In experiments on Ni3Fe (Pm-3m), the volume is 11.14 Å³/atom (diffraction). DFT-r2SCAN predicts that tetragonal Ni3Fe (I4/mmm, No. 139) has a V/N of 10.8 A^3/atom.